Calculated properties

## AlAu2Cu [I-4m2, #119]
EAM (force field) results
remark: doubtful: it relaxed to a cell whose proportions differ from the given one's by over 8%
bulk modulus B_0: 131 GPa

## AlB2-type molybdenum diboride
DFT (PBEsol) results
bulk modulus B_0: 321 GPa
observed: bulk modulus 317 GPa (powder, synchrotron XRD in a diamond anvil cell to 32.1 GPa)

## AsBGaSb [R3m, #160]
DFT (PBEsol) results
bulk modulus B_0: 83 GPa

## MnSiB [Cmcm]
r2SCAN meta-GGA results
bulk modulus B_0: 174 GPa

## rutile germanium dioxide [P4_2/mnm, #136], biaxially strained by +0.5% in the (001) plane
DFT (PBEsol) results
bulk modulus B_0: 219 GPa
observed: GeO2 (rutile type, P42/mnm): bulk modulus 265 GPa (K' fixed at 4, high-pressure X-ray diffraction)

## BaBiLi [P6_3/mmc, #194]
r²SCAN+rVV10 results
bulk modulus B_0: 30 GPa

## ZnBeB2O5 [P-1]
r²SCAN+rVV10 results
bulk modulus B_0: 80 GPa

## Al2AsP [P-4m2]
PET-OMAD-S (machine-learned potential) results
bulk modulus B_0: 76 GPa

## Ag3Rh [Pm-3m]
PET-OMAD-S (machine-learned potential) results
bulk modulus B_0: 146 GPa

## hexagonal tungsten carbide [P-6m2, #187]
DFT (PBEsol) results
bulk modulus B_0: 410 GPa
observed: bulk modulus 439 GPa (hexagonal)

## MoN4Zr3 [P-6m2, #187]
r2SCAN meta-GGA results
bulk modulus B_0: 273 GPa

## Hf2SiGeS2 [P-4m2]
PET-OMAD-S (machine-learned potential) results
bulk modulus B_0: 134 GPa

## Be2TeS [P-4m2]
DFT (PBEsol) results
bulk modulus B_0: 74 GPa

## wurtzite beryllium oxide [P6_3mc, #186], 6 GPa
PET-OMAD-S (machine-learned potential) results
bulk modulus B_0: 236 GPa
observed: BeO (P63mc) at ambient pressure: bulk modulus 220 GPa (room temperature or extrapolated to static limit)

## TlIrCl6 [F-43m]
r2SCAN meta-GGA results
bulk modulus B_0: 14 GPa

## CaN2Th [I4_1/amd, #141]
r2SCAN meta-GGA results
bulk modulus B_0: 131 GPa

## KS2Ti [P-3m1, #164]
PET-MAD-S 1.6 (machine-learned potential) results
bulk modulus B_0: 61 GPa

## GaIrMn [I-4m2, #119]
r2SCAN meta-GGA results
bulk modulus B_0: 137 GPa

## WC-type molybdenum monocarbide, 2.5 GPa
PET-OMAD-S (machine-learned potential) results
bulk modulus B_0: 334 GPa

## LiEuAs [Pnma]
r²SCAN+rVV10 results
bulk modulus B_0: 46 GPa

## OsTaW [P4mm, #99]
r2SCAN meta-GGA results
bulk modulus B_0: 301 GPa

## rock salt lanthanum monoselenide [Fm-3m, #225]
r2SCAN meta-GGA results
bulk modulus B_0: 73 GPa
observed: bulk modulus 74 GPa

## ordered pyrochlore Co2La3O14Sb3
r²SCAN+U results
bulk modulus B_0: 167 GPa

## AlC2V [R-3m, #166]
DFT (PBEsol) results
bulk modulus B_0: 259 GPa